r2SCAN run on tetragonal Ba7Hg2Zn4Hf4O21 (I-4m2, tetragonal) finished: volume = 15.6 Å³ per atom
r2SCAN run on orthorhombic Tb2Ir3Ge5 (Ibam, orthorhombic) finished: volume = 17.9 Å³ per atom
r2SCAN run on orthorhombic MgTa2O6 (Pmn2_1, orthorhombic) finished: volume = 11.8 Å³ per atom [measured: MgTa2O6 (P42/mnm): volume 11.38 Å³/atom (diffraction)]
PET-OMat-S (machine-learned potential) run on rhombohedral B5P2BiSb2 (R3m, rhombohedral) finished: volume = 16.2 Å³ per atom
r2SCAN run on monoclinic HfZrTiNi2Pd2As4 (Pm, monoclinic) finished: volume = 16.5 Å³ per atom
PET-OMAD-S (machine-learned potential) run on tetragonal AgCuHgGeTe4 (I-4, tetragonal), uniaxially strained by -0.8% along [110] finished: volume = 29.7 Å³ per atom
r²SCAN+rVV10 run on TmAgPo2 (P-3m1) finished: volume = 29.8 Å³ per atom
MACE-MPA-0 (machine-learned potential) run on monoclinic IrRh2Co3Ni2 (C2/m, monoclinic) finished: volume = 12.5 Å³ per atom